Q: What does r2SCAN+D3(BJ) give for 2H-VTe2 (space group P63/mmc) (remark: doubtful)?
A: The lowest optical phonon at the zone centre (negative if imaginary) is 22.20 cm⁻¹.

Q: What does DFT (LDA) give for CuGa3As2Se2 (space group P-4m2)?
A: The lowest optical phonon at the zone centre (negative if imaginary) is 56.40 cm⁻¹.

Task: estimate the DFT (r2SCAN) result for rhombohedral CsRbBr$_{2}$ (cesium rubidium bromide) (space group R$\bar{3}$m, rhombohedral).
Answer: lowest optical phonon at the zone centre (negative if imaginary) 53.95 cm⁻¹, mean electronic relative permittivity 2.433, long-wavelength refractive index (mean over directions) 1.560 and birefringence (extraordinary less ordinary index) 0.003

Task: estimate the DFT (r2SCAN) result for fergusonite lutetium orthotantalate (space group C2/c, monoclinic) (uniaxially strained by -1.5% along [001], zero transverse strain).
Answer: lowest optical phonon at the zone centre (negative if imaginary) 105.8 cm⁻¹, mean electronic relative permittivity 4.425 and long-wavelength refractive index (mean over directions) 2.103
In the lab, unstrained LuTaO4 (M'-type fergusonite, P2/a, P2/c) shows an electronic permittivity of 4.18 (ceramic, 300 K, infrared reflectivity fit).

Task: estimate the DFT (r2SCAN) result for Fr2AsIBr4 (space group I4mm).
Answer: lowest optical phonon at the zone centre (negative if imaginary) 27.01 cm⁻¹, mean electronic relative permittivity 3.324, long-wavelength refractive index (mean over directions) 1.823 and birefringence (extraordinary less ordinary index) -0.127

Task: estimate the DFT (PBEsol) result for Ti3MoNi2 (space group P4/mmm).
Answer: lowest optical phonon at the zone centre (negative if imaginary) 86.77 cm⁻¹

Task: estimate the PET-OMat-S (machine-learned potential) result for YPd2CuGa2 (space group P-3m1).
Answer: lowest optical phonon at the zone centre (negative if imaginary) 41.91 cm⁻¹

Q: What does DFT (PBEsol) give for hexagonal Sc$_{3}$CoGa$_{3}$Sn$_{2}$ intermetallic (space group P$\bar{6}$2m, hexagonal)?
A: The lowest optical phonon at the zone centre (negative if imaginary) is 105.0 cm⁻¹.

Q: What does DFT (r2SCAN) give for CaYPt2 (space group P4/mmm) (+1.5% uniaxial strain along [001], other dimensions held)?
A: The lowest optical phonon at the zone centre (negative if imaginary) is 68.93 cm⁻¹.

Q: What does Stillinger-Weber (force field) give for tetragonal Cd$_{2}$SeTe (space group P$\bar{4}$m2, tetragonal)?
A: The lowest optical phonon at the zone centre (negative if imaginary) is 88.54 cm⁻¹.

Task: estimate the SG4 result for monoclinic Cd$_{3}$I$_{3}$Sb (space group Pm, monoclinic).
Answer: lowest optical phonon at the zone centre (negative if imaginary) 18.50 cm⁻¹

Q: What does hybrid DFT (HSE06) give for orthorhombic TaNbGe (tantalum niobium germanide) (space group Fmmm, orthorhombic) (uniaxially strained by +2% along [001], zero transverse strain)?
A: The lowest optical phonon at the zone centre (negative if imaginary) is 36.75 cm⁻¹.